K2S3O6 (Pnma, 44 atoms per cell, diffraction) by measurement -> cell volume V 767 Å³
NaCl (NaCl type, Fm-3m, 8 atoms per cell, 298 K) by measurement -> cell volume V 178.5 Å³
Sr2LiBeB3O8 (P21/c, Z = 4, 293 K, diffraction) by measurement -> cell volume V 687.5 Å³
Co5Ge7 (tetragonal, I4mm, 24 atoms per cell) by measurement -> cell volume V 339.4 Å³